DFT results

MACE-MPA-0 (machine-learned potential) run on Ti3NbAl12 (Im-3m) finished: atomic volume = 15.6 Å³/atom
r2SCAN run on Ge4Ni6Sr (P-6m2, no. 187) finished: atomic volume = 13.9 Å³/atom
PET-OMAD-S (machine-learned potential) run on Se2Si (I-42d, no. 122), at 6 gigapascals finished: atomic volume = 21.0 Å³/atom [observed: Se2Si (Ibam) at ambient pressure: volume = 28.28 Å³/atom (diffraction)]
r2SCAN+rVV10 run on H4MgNa2 (I4/mmm, no. 139) finished: atomic volume = 12.1 Å³/atom
r2SCAN+rVV10 run on Cs3TbAc2Se6 (C2/m) finished: atomic volume = 36.1 Å³/atom
r2SCAN run on La7In3N2 (Cmmm) finished: atomic volume = 27.6 Å³/atom
PBEsol run on Ba2TiO4 (Fmm2) finished: atomic volume = 15.0 Å³/atom [observed: Ba2TiO4 (P21/c): volume = 17.65 Å³/atom (diffraction)]
vdW-DF2 run on SrHI3O9 (P21/c) finished: atomic volume = 16.3 Å³/atom
r2SCAN run on Fe3PW2 (P6_3/mmc, no. 194) finished: atomic volume = 12.4 Å³/atom
r2SCAN+rVV10 run on Nb3Se8W (Cm, no. 8) finished: atomic volume = 21.9 Å³/atom
r2SCAN run on Be6C2O3 (P1), no spin finished: atomic volume = 8.7 Å³/atom
r2SCAN run on CsF4O10P3Ti2 (P2/c, no. 13) finished: atomic volume = 15.9 Å³/atom
rVV10 run on Ca2I6V (P-31m, no. 162) finished: atomic volume = 37.5 Å³/atom
r2SCAN run on CsLaAs (Imm2) finished: atomic volume = 36.5 Å³/atom
r2SCAN run on NbPdW (P4/nmm, no. 129) finished: atomic volume = 16.2 Å³/atom
r2SCAN run on YZr2Ir3 (P4/mmm) finished: atomic volume = 18.7 Å³/atom